MgTi5As2O16 (space group Cmmm) was studied in r²SCAN with independent particles and HSE06's gap, where absorption reaches 1 per μm (remark: 0.57 eV above the gap), where its photon energy at which the absorption coefficient reaches 1 μm⁻¹ equals 3.85 eV.

Within r²SCAN, trigonal C1 N1 Nb1 Ti1 (space group P3m1) is found to have a cell volume per atom of 11 Å³ per atom.

Within r²SCAN+rVV10, PbHfO3 (space group P4mm) is found to have a density ρ of 10.18 g/cm^3, an energy relative to the most stable decomposition products of 24 meV per atom and an E_coh of 6.47 eV atom⁻¹.

Within r²SCAN, tetragonal Ho1 La1 O2 Te1 (space group P4/nmm) is found to have a cell volume per atom of 21 Å³ per atom.

Cu substituting for Ni (9-fold site) in YNiAl (space group P31m) (1 in 9) was studied in rSCAN, where its density of states N(E) averaged over approximately EF ± 0.4 eV equals 0.680 states/eV per atom.

Within PBE+D4, a 2D sheet of hexagonal Ga1 S1 (space group P-6m2) (3 layers) is found to have a calculated band gap Eg of 1.9 eV. Experiment gives Ga1 S1 (hexagonal layered, P63/mmc) an optical gap of 3.02 eV (few layers, film, 2 layers, UV-visible absorption spectroscopy).

NbFeSb half-Heusler was studied in PBEsol, where its isotropic shear modulus μ (Hill approximation) equals 87.32 GPa, its polycrystalline Young's modulus (Hill) equals 226.2 GPa, its C11 equals 342.0 GPa, its C12 equals 105.3 GPa and its C44 equals 71.13 GPa.

Within vdW-DF3-opt2, SbTeI (space group C2/m) is found to have a formation energy of -0.2 eV atom⁻¹. Measurements on it find a formation enthalpy of -55.9 kJ/mol, or -0.193 eV per atom (at 298 K, by electromotive force measurements).

orthorhombic As6 Cs3 Ni2 Ru4 (space group Immm) was studied in r²SCAN+rVV10, where its formation energy equals -0.6 eV atom⁻¹.

Within PBEsol, cubic Pt (space group Fm-3m) (+3% uniaxial strain along [110]) is found to have a density ρ of 21.44 g/cm^3, an average nearest-neighbour interatomic distance of 2.749 Å, a shortest bond length from Pt to its first coordination sphere of 2.749 Å, a longest Pt–neighbour distance in the first coordination sphere of 2.853 Å and a mean ε_trans of -1.224 %. When unstrained Pt (native platinum, Fm-3m) is measured, the density is 21.45 g/cm³.

hexagonal Al1 Cu3 (space group P-6m2) was studied in RPBE, where its calculated band gap Eg equals 0.0 eV.

Within r²SCAN, Na3BO3 (space group P-1) is found to have a density ρ of 2.59 g/cm^3 and an E_coh of 4.69 eV atom⁻¹.